Calculated properties

## Ir1 Rh1 Zr4 (space group I422)
r²SCAN results
computed band gap with spin-orbit coupling: 0.00 eV

## chalcopyrite-type ZnGeP<sub>2</sub>
r²SCAN results
bulk modulus: 84 GPa
experimental value: bulk modulus = 79 GPa (energy-dispersive x-ray diffraction in a diamond anvil cell)

## Ge4 La1 Ni9 (space group I4/mcm)
r²SCAN results
mean Bader basin volume (La): 20.2 Å³
mean Bader basin volume (Ni): 11.8 Å³
mean Bader basin volume (Ge): 14.1 Å³

## K3 Np1 Pa2 Se6 (space group C2/m)
r2SCAN+rVV10 results
sizes of spin moments (with spin-orbit coupling, Pa): 1.22 μB
sizes of spin moments (with spin-orbit coupling, Np): 3.65 μB

## CsAu5Ga9 (space group P63/mmc)
r²SCAN results
mean Bader charge (Cs): 0.76 e
mean Bader charge (Au): -0.97 e
mean Bader charge (Ga): 0.46 e

## F6 Fe1 Li1 Ra1 (space group P312)
r2SCAN+U shifted to the HSE06 gap results
refractive index at 589 nm (across c): 1.50
refractive index at 589 nm (along c): 1.51

## Ir5 Mg3 Si2 (space group P4/mbm)
r²SCAN results
width of hyperbolic range: 0.00 eV
mean interband ε2 from 800 to 2500 nm: 40

## O9 P2 Th2 (space group Cmce), O vacancy, on the 4a site, fractional coordinates 0, 0, 0
r2SCAN with HSE06 band edges results
zero phonon line (hole capture at charge +1): 3.54 eV
relaxation energy (hole capture at charge +1): 0.99 eV
mean phonon energy (hole capture at charge +1): 68 meV
classical barrier to nonradiative capture (hole capture at charge +1): 1.65 eV
emission peak if radiative (hole capture at charge +1): 2.55 eV
emission width at 300 K (hole capture at charge +1): 0.66 eV

## O12 Se4 Te1 Ti1 (space group P-1)
GGA-PBEsol results
computed band gap: 1.9 eV

## C<sub>4</sub>H<sub>9</sub>ClO<sub>2</sub>S (space group P2<sub>1</sub>/c)
r2SCAN+rVV10 results
computed band gap: 5.0 eV

## ZrNi2Si2 on CdS(000-1)
r²SCAN results
interface energy: 0.33 J/m²

## melt-quenched amorphous zirconium-oxygen (33.3 at.% Zr and 66.7 at.% O)
r²SCAN results
remark: a learned potential made the glass
static dielectric constant: 21.55
electronic dielectric constant: 4.72

## melt-quenched amorphous silicon strontium aluminum oxynitride (Si<sub>0.71</sub>Sr<sub>0.15</sub>Al<sub>0.14</sub>O<sub>0.712</sub>N<sub>0.712</sub>)
r2SCAN+rVV10 results
remark: a learned potential made the glass
density: 3.104 g/cm³
Young's modulus: 135.060 GPa
mean coordination of the cations: 4.498
mean bond length: 1.951 Å
formation energy: -2.076 eV/atom

## rhombohedral GeTe, substitutional Hf on the Ge site
HSE06 results
remark: further charges may be stable
transition level above valence band (+2/+1): 0.73 eV
transition level below conduction band (+2/+1): 0.00 eV
transition level above valence band (+1/0): 0.73 eV
transition level below conduction band (+1/0): 0.00 eV

## C16H12CoN6S2 (space group C2/c)
r2SCAN+rVV10 shifted to the HSE06 gap results
refractive index at 589 nm (along b): 1.72
refractive index at 589 nm (at 51° from a): 1.90
refractive index at 589 nm (at 27° from c): 1.96

## Nb3 V1 (space group Fm-3m)
r²SCAN results
nearest neighbours (Nb–Nb): 2.82 Å
nearest neighbours (Nb–V): 2.82 Å

## Ga1 Mn1 Ni1 Pd1 (space group I-4m2), (1 0 0) facet, 5.7 Å thick film
PBEsol+DMFT results
largest lasting moment of a d shell in the paramagnet: 3.992 μB
largest instantaneous moment of a d shell: 4.056 μB

## CdHfN2 (space group R-3m), -1.6% biaxial strain in the (0001) plane
r²SCAN results
lowest optical phonon at the zone centre (negative if imaginary): 68.06 cm⁻¹
mean electronic relative permittivity: 8.418
long-wavelength refractive index (mean over directions): 2.901
birefringence (extraordinary less ordinary index): -0.129

## MgTa2S4 (space group Imm2)
HSE06+SOC results
undoped Seebeck coefficient (c, 300 K): -248 μV/K
undoped Seebeck coefficient (c, 600 K): -140 μV/K
undoped Seebeck coefficient (c, 900 K): -79 μV/K

## Ba2BiSbTe5 (space group Cmc21)
r2SCAN+rVV10 results
mean Bader basin volume (Ba): 29.2 Å³
mean Bader basin volume (Bi): 27.6 Å³
mean Bader basin volume (Sb): 29.9 Å³
mean Bader basin volume (Te): 44.1 Å³

## SrMg2Bi2 (space group P-3m1)
r²SCAN results
bulk modulus: 37 GPa

## rhombohedral Ni<sub>3</sub>S<sub>2</sub>(01-12) on a ferroelectric orthorhombic HfO<sub>2</sub>(110) substrate
r2SCAN+rVV10 results
shortest distance across: 1.89 Å
interface dipole: 1.68 eV

## o'-P<sub>2</sub>O<sub>5</sub> (space group Pnma)
r2SCAN+rVV10 results
mean phonon frequency (P): 635 cm-1
mean phonon frequency (O): 553 cm-1

## Bi1 I1 Sr2 (space group R-3m), temperature: 300
Boltzmann equation in PET-MAD, on a structure that the potential relaxed and DFT didn't results
mean lattice thermal conductivity at 300 K by the Boltzmann equation in a learned potential: 0.58 W/(m K)
lattice thermal conductivity in its best direction at 300 K by the Boltzmann equation in a learned potential: 0.60 W/(m K)
lattice thermal conductivity in its worst direction at 300 K by the Boltzmann equation in a learned potential: 0.56 W/(m K)
ratio of the best direction's lattice thermal conductivity to the worst's at 300 K by the Boltzmann equation in a learned potential: 1.06
mean lattice thermal conductivity with one isotope of each element at 300 K by the Boltzmann equation in a learned potential: 0.58 W/(m K)
mean width of the phonons, as a share of their frequency, at 300 K by the Boltzmann equation in a learned potential: 5.07 %

## ordered GaP<sub>0.2</sub>As<sub>0.6</sub>Sb<sub>0.2</sub> (space group Imm2)
PET-OMAD-S (machine-learned potential) results
bulk modulus: 63 GPa

## Cu3 Sn1 (space group P6<sub>3</sub>/mmc), -2% biaxial strain parallel to (0001)
r2SCAN+SOC results
computed band gap: 0.0 eV
experimental value: unstrained Cu3 Sn1 (Cmcm): band gap = 0 eV (metallic, no gap)

## Ru2Si on Si(111), with segregated Ge
r2SCAN with HSE06 band edges results
remark: this method failed its lab check
electron barrier: 0.64 eV
hole barrier: 0.48 eV

## Au1 Fe2 Sc8 (space group C2/m)
r²SCAN results
states at Fermi level with spin-orbit coupling: 0.70 per eV per atom

## Ag1 As1 Ga2 Se2 (space group I-4m2)
HSE06 results
complexity factor of the holes in HSE06: 1.0
hole mass in HSE06, in the lightest direction: 0.33 mₑ
hole mass in HSE06, in the heaviest direction: 0.74 mₑ
least vertical distance from the holes' band to the next, near its edge, in HSE06: 0.13 eV
assured complexity factor of the holes in HSE06: 1.0
assured density-of-states mass of the holes in HSE06: 0.41 mₑ

## WSi<sub>2</sub>/Si(001) stack, with Ga segregation
r2SCAN with HSE06 band edges results
remark: this method failed its lab check
electron barrier: 0.63 eV
hole barrier: 0.49 eV

## Bi1 Cd1 Sb1 (space group P1)
r2SCAN+rVV10 results
elastic constant (C11): 87.1 GPa
elastic constant (C12): 44.6 GPa
elastic constant (C13): 42.3 GPa
elastic constant (C22): 76.9 GPa
elastic constant (C23): 47.8 GPa
elastic constant (C33): 80.6 GPa

## Mn3Pd12Si (space group P4/mmm)
r²SCAN results
plasma frequency: 4.18 eV
rms Fermi velocity: 3.48 ×10⁵ m/s
resistivity times mean free path: 11.7 ×10⁻¹⁶ Ω m²
lowest plasma frequency: 3.94 eV
highest plasma frequency: 4.30 eV
resistivity times mean free path along best axis: 11.3 ×10⁻¹⁶ Ω m²